1. Si41C39 in P-4: r2SCAN meta-GGA volume 10.5 Å³ per atom
2. AgLuO2 in P63/mmc, #194: PBEsol+U+D3 volume 15.3 Å³ per atom
3. NbCuO3 in Cmcm, #63: HSE06 hybrid DFT volume 11.0 Å³ per atom [observed: NbCuO3 (C2/m): volume 13.54 Å³/atom (diffraction)]
4. Zn3Cu4Ni in Immm, #71: r2SCAN meta-GGA volume 11.9 Å³ per atom
5. PbZnPAs in R3m, #160: r2SCAN meta-GGA volume 25.2 Å³ per atom
6. YbWN3 in C2/c: r2SCAN meta-GGA volume 15.0 Å³ per atom
7. PdMnO4 in P-1, #2: r2SCAN+rVV10 volume 10.8 Å³ per atom
8. Al2Zn2Au5 in C2/m, #12: r2SCAN meta-GGA volume 16.7 Å³ per atom
9. Ba2AuAlO4 in P4/mmm: GGA-PBEsol volume 15.3 Å³ per atom
10. HfTe2O6 in C2/m, #12: r2SCAN meta-GGA volume 15.5 Å³ per atom
11. beta-tungsten(VI) oxide in Pbcn, #60: GGA-PBEsol volume 13.7 Å³ per atom [observed: WO3 (P21/c): volume 13.24 Å³/atom (diffraction)]
12. Re3B in Cmcm: r2SCAN0 volume 12.1 Å³ per atom [observed: volume 12.21 Å³/atom (diffraction)]